## NaBrO2·3H2O (No. 2)
r²SCAN+rVV10 results
theoretical least direct gap: 2.71 eV

## PtAsS (No. 198)
r2SCAN results
electrons per atom (filled shells, S 3p): 4.4
band centre from the Fermi level (filled shells, S 3p): -5.11 eV

## Rb2Ag2HgCl6 (No. 166)
r²SCAN+rVV10 results
volume: 30 Å³/atom

## P-3m1 MgI2 (0001)/Fddd RuGa2 (001) junction
r²SCAN+rVV10 with HSE06 band edges results
valence offset (film less substrate): -3.04 eV
conduction offset (film less substrate): 0.506 eV

## zinc arsenide (No. 137)
r²SCAN-L results
theoretical least direct gap: 0.12 eV
experiment: Zn3As2 (I41/acd): band gap 1.0 eV

## SrCuSF (No. 129), free holes
HSE06 with spin–orbit coupling results
Seebeck coefficient at 600 K (doping 1e+18 per cm³): 710 μV/K
Seebeck coefficient at 600 K (doping 1e+19 per cm³): 511 μV/K
Seebeck coefficient at 600 K (doping 1e+20 per cm³): 313 μV/K
Seebeck coefficient at 600 K (doping 1e+21 per cm³): 118 μV/K

## NiRuRh (No. 44)
r2SCAN results
field gradient Vzz (Ni): -1.90 ×10²¹ V/m²
field gradient's asymmetry (Ni): 0.73
quadrupole coupling size (Ni): 7.46 MHz
highest NQR line (Ni): 4.05 MHz
field gradient Vzz (Ru): -1.84 ×10²¹ V/m²
field gradient's asymmetry (Ru): 0.98

## BaAgAuZn2 (Imm2)
r2SCAN results
field gradient Vzz (Ba): -2.48 ×10²¹ V/m²
field gradient's asymmetry (Ba): 0.74
quadrupole coupling size (Ba): 14.1 MHz
highest NQR line (Ba): 7.69 MHz
field gradient Vzz (Ag): 4.35 ×10²¹ V/m²
field gradient's asymmetry (Ag): 0.89